Formula; Space group; System; Functional; Remark; Result; expt.
TlBa4S5; I4/m; -; time-dependent LDA; -; energy of the dominant peak in the electron energy-loss spectrum from time-dependent DFT 23.9 eV; -
CaAgSnF; P4/nmm, No. 129; no spin; r2SCAN; -; "ρ 5.73 g/cm^3; cohesive energy (E_coh) 3.96 eV/atom; N(EF) 0.198 per eV per atom"; -
BaMnSbF; P4/nmm, No. 129; -; r2SCAN+rVV10; -; "transport spin polarization for the optimal current direction 0.0 %; maximal altermagnetic spin-splitting energy 0.00 eV; average altermagnetic spin splitting 0.000 eV"; -
Co2O2(SO4)·3H2O; Cc; -; HSE06; -; net spin moment 0.00 Bohr magnetons per atom; -
α-PbO₂; Pbcn, No. 60; -; HSE06; -; calculated bandgap 0.28 eV; PbO2 (β, P42/mnm): optical gap = 1.7 eV
RaTiO₃; P6₃/mmc, No. 194; -; HSE06; -; V/N 15.4 Å³/atom; -
L12 Pt₃Zn; -; -; PBE; -; net spin moment 0.00 Bohr magnetons per atom; -
Th₆O₆Te₅Cl₂; I4mm, No. 107; -; r2SCAN+rVV10; -; V/N 21.8 Å³/atom; -
A15 Ta₃Si; Pm3̄n, No. 223; -; r2SCAN+rVV10; -; enthalpy of formation -0.31 eV/atom; Ta3Si (P42/n): formation enthalpy = -154 kJ/mol (298 K)
ZnTe containing 10^16.8 Li atoms/cm³, grown at 600 °C and anion richness 0.98 (0 = anion-poor, 1 = anion-rich); -; -; r2SCAN; an upper limit; log10 of the compensating charge density in e/cm³ 12; -
La₃Bi; Pm3̄m, No. 221; -; anisotropic Eliashberg theory in PBEsol; -; superconducting transition temperature from anisotropic Eliashberg theory 4.6 K; -
CdTe; -; -; r2SCAN; without LO-TO splitting; highest-frequency Γ mode without LO–TO splitting 137 cm^-1; highest zone-centre phonon = 141 cm⁻¹ (Raman scattering)
β-Si3N4; P63/m; (0001) surface, 5.8 Å film; PBEsol+D3(BJ); -; calculated bandgap 2.26 eV; bulk Si3N4 (amorphous): band gap = 5.0 eV (298 K)
LiTlPo; P63mc; -; r2SCAN+rVV10; -; V/N 29.2 Å³/atom; -
B2 MgAu; -; -; r2SCAN; -; near-Fermi-level density of states (DOS, window half-width ≈ 0.4 eV) 0.259 states/eV per atom; -
TiAgCu₂; I4̄m2, No. 119; -; PBEsol; -; enthalpy of formation 0.04 eV/atom; -